Compound & Space group & Case & measured & Method & Remark & Result \\
\hline
V12Fe3Ni & Pmmm & - & - & DFT (r2SCAN) & - & EFG V$_{zz}$ (Ni) -0.45 ×10²¹ V/m²; Ni-site field-gradient asymmetry parameter 0.54; unsigned quadrupole coupling constant (QCC) of Ni 1.75 MHz; highest ν$_{NQR}$(Ni) 0.917 MHz \\
SnGa$_{2}$GeS$_{6}$ & Fdd2 & - & volume = 23.79 Å³/atom (298 K, diffraction) & DFT (r2SCAN) & - & cell volume per atom 24.4 Å3/atom \\
GaNi$_{8}$Si$_{2}$ & C2/m & - & - & DFT (r2SCAN) & - & shear modulus of elasticity 62.6 GPa; elastic modulus (E) 169 GPa; Poisson's ratio 0.35; D$_{calc}$ 8.30 g/cc; K 190 GPa; elastic anisotropy index Aᵁ 2.7 \\
PbBa & Cmcm & - & - & DFT (r2SCAN) & - & calculated band gap with SOC 0.00 eV \\
Ni$_{4}$Co$_{3}$Hf$_{2}$ & C2/m & -0.8% biaxial strain in the (010) plane & - & DFT (r2SCAN) & - & net spin moment 0.48 Bohr magnetons per atom \\
CrNb$_{3}$C$_{4}$ & Pm-3m & - & - & WC & - & calculated band-gap energy 0.00 eV \\
Cd2TeS & I-42d & - & - & r2SCAN+rVV10 & - & formation energy -0.63 eV/atom \\
Al$_{4}$CoFe$_{3}$ & Cmmm & double counting: fixed, bands: r2scan, kelvin: 600 & - & r2SCAN+DMFT at 600 K with a fixed double counting & - & magnetic-ion character at the poorer band edge in DMFT, set to 0 if gapless or if a wide band determines the gap 0.00 % \\
SiP & R3m & at 2 GPa & SiP (Cmc21) at ambient pressure: band gap = 1.71 eV & HSE12s & - & calculated direct gap E$_{g}$,dir 2.570 eV \\
lisiguangite (PtCuBiS$_{3}$) & - & - & volume = 20.32 Å³/atom (diffraction) & DFT (r2SCAN) & - & cell volume per atom 20.2 Å3/atom \\
Cu$_{3}$PSe$_{4}$ & I-42m & As atom occupying a Se lattice site & - & r2SCAN with HSE06 band edges & - & acceptor level (0/-) above E$_{v}$ 0.21 eV; acceptor level (0/-) below E$_{c}$ 0.74 eV \\
BaFe$_{2}$P$_{2}$O$_{8}$ & P1 & - & BaFe2P2O8 (R-3): optical gap = 1.5 eV (optical spectroscopy) & hybrid DFT (HSE06) & - & calculated band-gap energy 3.66 eV \\
tetragonal MnAl(001)/cubic TiPtSn(100) & - & - & - & r2SCAN+rVV10 & this method failed a lab check: work of separation & work of separation W$_{sep}$ 3.08 J/m2 \\
La2Pd4AuSn3 & P-4m2 & - & - & DFT (r2SCAN) & - & ε$_{1}$ at 633 nm -3.5; imaginary permittivity ε″ at 633 nm 13 \\
Mg2SiTeSe3 & Cm & - & - & DFT (r2SCAN) & - & mean nearest-neighbour (NN) separation for selenium 2.283 Å; mean nearest-neighbour (NN) separation for tellurium 2.501 Å \\
Ir$_{2}$NiSi$_{2}$ & P-3m1 & - & - & AM05 & - & formation energy -0.62 eV/atom \\
Ag5Al2 & C2/c & - & - & DFT (r2SCAN) & - & shear modulus of elasticity 32.4 GPa; elastic modulus (E) 88.5 GPa; Poisson's ratio 0.36; D$_{calc}$ 8.48 g/cc; K 108 GPa; elastic anisotropy index Aᵁ 0.38 \\
Fe4Ir3Pd & Pmmm & - & - & DFT (r2SCAN) & - & cell volume per atom 13.4 Å3/atom \\
Co$_{8}$NbZr$_{3}$ & R3m & - & - & DFT (r2SCAN) & - & d ln M/d ln V 1.58; K 175 GPa \\
Ca3RhZn3 & C2/m & - & - & DFT (r2SCAN) & - & bare plasma frequency ω$_{pl}$ 3.27 eV; Fermi velocity v$_{F}$ (rms) 3.77 ×10⁵ m/s; interconnect figure of merit ρλ 20.0 ×10⁻¹⁶ Ω m²; ω$_{p}$,min 2.48 eV; highest plasma frequency ω$_{p}$ in any direction 3.68 eV; ρλ product along the best axis 16.2 ×10⁻¹⁶ Ω m² \\
Cd$_{3}$Se$_{2}$Te & Imm2 & - & - & DFT (r2SCAN) & - & lowest zone-centre optic mode frequency (negative when imaginary) 37.86 cm⁻¹ \\
AlPdNiMg & F-43m & - & - & DFT (r2SCAN) & - & volume-specific absorption cross-section σ$_{abs}$/V of a small sphere in H₂O (400–700 nm) 26 μm²/μm³; volume-specific absorption cross-section σ$_{abs}$/V of a small sphere in H₂O (700–1350 nm) 5.9 μm²/μm³ \\
V$_{2}$Te$_{2}$O$_{9}$ & P2$_{1}$/c & H interstitial & - & DD-RSH-CAM & - & donor level (+/0) above E$_{v}$ 1.24 eV; donor level (+/0) below E$_{c}$ 3.05 eV \\
TiRu4Si3 & I41/amd & (102) surface & - & DFT (r2SCAN) & - & surface formation energy 2.07 J/m2 \\
RuZr$_{6}$Sb$_{2}$ & P-62m & 99Ru Mössbauer parameters & - & DFT (r2SCAN) & - & ruthenium isomer shift referenced to metallic ruthenium 0.31 mm/s; quadrupolar coupling constant at the Ru nucleus 1.30 mm/s; EFG V$_{zz}$ (Ru) 16.8 ×10²¹ V/m²; Ru-site field-gradient asymmetry parameter 0.00 \\
OsCl$_{4}$ & Cmmm & - & - & BEEF-vdW & - & cell volume per atom 26.6 Å3/atom \\
Al$_{7}$Ag$_{4}$Ca$_{3}$ & C2/m & - & - & DFT (r2SCAN) & - & C$_{44}$ 49.6 GPa; C$_{55}$ 29.4 GPa; C$_{66}$ 36.4 GPa; C$_{15}$ 3.3 GPa; C$_{25}$ -9.7 GPa; C$_{35}$ 5.8 GPa \\
EuRb$_{2}$F$_{6}$ & P-3m1 & - & - & DFT (r2SCAN) & - & N$_{v}$ at 300 K 5e+20 per cm³; energy separation to the next valence band of the same spin 0.28 eV; separation of the valence-band edges of the two spin channels 0.60 eV \\
ScCs$_{3}$F$_{6}$ & I4/m & - & - & HSE06+BSE & - & E$_{b}$^exc of the direct-exciton ground state 2.545 eV; lowest bright exciton energy 6.367 eV; 589 nm refractive index with excitonic contributions included 1.571 \\
Nd$_{2}$Te$_{3}$ & Pnma & - & Nd2Te3 (phase not stated): formation enthalpy = -190 kcal/mol (298 K) & DFT (r2SCAN) & - & formation energy -1.74 eV/atom \\
Ga$_{3}$Rh$_{2}$Mg$_{2}$ & C2/m & - & - & DFT (r2SCAN) & doubtful & unit-cell edge length a 9.470 Å; unit cell dimension c 6.896 Å \\
MgGeSb$_{2}$ & I-42d & O atom occupying a Sb lattice site & - & r2SCAN+rVV10 with HSE06 band edges & - & E$_{ZPL}$ (electron capture, initial charge 0) 0.77 eV; reorganisation energy λ for electron capture by a centre of charge 0 0.30 eV; average phonon energy for electron capture in charge state 0 19 meV; lower-bound estimate of the Huang–Rhys parameter S for electron trapping in charge state 0 15.4; classical energy barrier to non-radiative electron capture by the defect in charge state 0 0.19 eV; peak emission energy E$_{em}$ for electron capture at charge 0 (if radiative) 0.47 eV \\